{"formula": "TiOF2", "sg": "P4/mmm", "xc": "r2SCAN", "magnitude of the O quadrupole coupling constant [MHz]": 0.461, "highest ν_NQR(O) [MHz]": 0.138, "F-site Vzz [×10²¹ V/m²]": 10.5, "F quadrupolar asymmetry parameter ηQ": 0.55}
{"formula": "intermetallic CoNiAl2", "sg": "I4/mmm", "xc": "r2SCAN", "a [Å]": 3.973, "lattice parameter c [Å]": 11.67, "ρ [g/cm3]": 6.188, "average nearest-neighbor distance [Å]": 2.445}
{"formula": "Cu3Ge(001) [Pmmn]/CsO(010) [Immm] junction", "xc": "r²SCAN+rVV10", "minimum atom–atom distance between film and substrate [Å]": 1.79, "interfacial dipole shift [eV]": 2.27}
{"formula": "intermetallic CoFe7", "sg": "Fm-3m", "xc": "LDA", "remark": "doubtful", "magnetic moment per atom [μB per atom]": 0.00}
{"formula": "K9Ti9SbTe17", "sg": "P3m1", "case": "j: 0.2, double counting: fixed, kelvin: 600", "xc": "PBEsol+DMFT at 600 K with J = 0.2 eV and a fixed double counting", "DMFT magnetic-ion character of the band-edge states (lesser of the two edge values, 0 if there is no gap or a broad band defines it) [%]": 0.00}
{"formula": "GeSi8Sn", "sg": "Imm2", "xc": "r2SCAN", "computed direct band gap [eV]": 0.426}
{"formula": "intermetallic Y6Pt2Sn", "sg": "Immm", "xc": "r2SCAN", "density of states at the Fermi level with spin-orbit coupling [per eV per atom]": 0.76}
{"formula": "layered CoLiO2", "sg": "R-3m", "xc": "r²SCAN+U", "bulk-to-shear modulus ratio": 1.56, "speed of longitudinal sound waves [km s⁻¹]": 7.72, "transverse acoustic velocity [km s⁻¹]": 4.54, "Debye-averaged speed of sound [km s⁻¹]": 5.03, "T_Debye [K]": 750, "amorphous limit of the lattice thermal conductivity [W m⁻¹ K⁻¹]": 2.3, "expt.": "longitudinal speed of sound 6.961 km/s (polycrystal, 95% dense, ultrasonic pulse-echo), transverse speed of sound 4.088 km/s (polycrystal, 95% dense, ultrasonic pulse-echo)"}
{"formula": "AgHfKSeTe2", "sg": "P21/m", "case": "Sr atom occupying an Ag lattice site", "xc": "HSE06", "(+/0) thermodynamic transition level above the valence band edge [eV]": 0.59, "(+/0) thermodynamic transition level below the conduction band edge [eV]": 0.03}
{"formula": "F2H4O", "sg": "P21/c", "xc": "r²SCAN+rVV10", "electron mass 6° off the ab-plane normal [m0]": 0.54, "electron effective mass me* along the b direction [m0]": 0.57, "me* at 6° from a [m0]": 0.58}
{"formula": "SeSi2", "sg": "Cmcm", "case": "temperature: 300", "xc": "HSE06+D3", "maximum directional lattice thermal conductivity κ_lat at T = 300 K (BTE with HSE06 force constants) [W m⁻¹ K⁻¹]": 26.84, "direction-averaged LTC in the isotopically pure limit at 300 K (phonon BTE at the HSE06 level) [W m⁻¹ K⁻¹]": 20.11, "Γ_4ph/Γ_total of heat-carrying modes (300 K, BTE, HSE06) [%]": 14.6, "mean free path above which phonons carry half of the heat at 300 K (Boltzmann transport, HSE06) [nm]": 43.0, "BTE-calculated a-axis lattice thermal conductivity κL at T = 300 K at the HSE06 level [W m⁻¹ K⁻¹]": 26.84, "BTE-calculated LTC along the b axis at 300 K using HSE06 [W m⁻¹ K⁻¹]": 2.34}
{"formula": "AgAuSn2Se4 (silver gold tin selenide)", "sg": "Fmm2", "xc": "r²SCAN+rVV10", "unscreened Drude plasma frequency ħω_p [eV]": 3.00, "minimum unscreened ħω_p over polarizations [eV]": 0.89, "lowest plasmon energy [eV]": 14.55, "αs (opaque sample) [%]": 64, "daylight transmission at 10 nm thickness [%]": 59, "hyperbolic window width [eV]": 0.70}
{"formula": "intermetallic Y8IrIn2", "sg": "C2/m", "case": "Mössbauer signal from 193Ir nuclei", "xc": "r2SCAN", "iridium isomer shift referenced to metallic iridium [mm/s]": 2.57}
{"formula": "CaH2O2", "sg": "C2/c", "xc": "r2SCAN", "highest phonon frequency ω_max [cm⁻¹]": 3804, "zone-center wavenumber νLO of the highest longitudinal mode [cm⁻¹]": 3804, "average phonon frequency [cm⁻¹]": 826, "TD derived from the average phonon frequency [K]": 1585, "maximum phonon gap width Δω_max [cm⁻¹]": 2707, "E_ZPE [meV atom⁻¹]": 153.7}
{"formula": "ThRe4P2 (thorium rhenium phosphide)", "sg": "Cmmm", "xc": "r2SCAN", "g(EF) [per eV per atom]": 0.27}
{"formula": "intermetallic Ta4Rh3Pd9", "sg": "P-6m2", "xc": "r2SCAN", "Ta 5d contribution to N(EF) in states per eV per Ta atom": 0.50, "Rh 4d contribution to N(EF) in states per eV per Rh atom": 0.17, "Pd 4d contribution to N(EF) in states per eV per Pd atom": 0.11}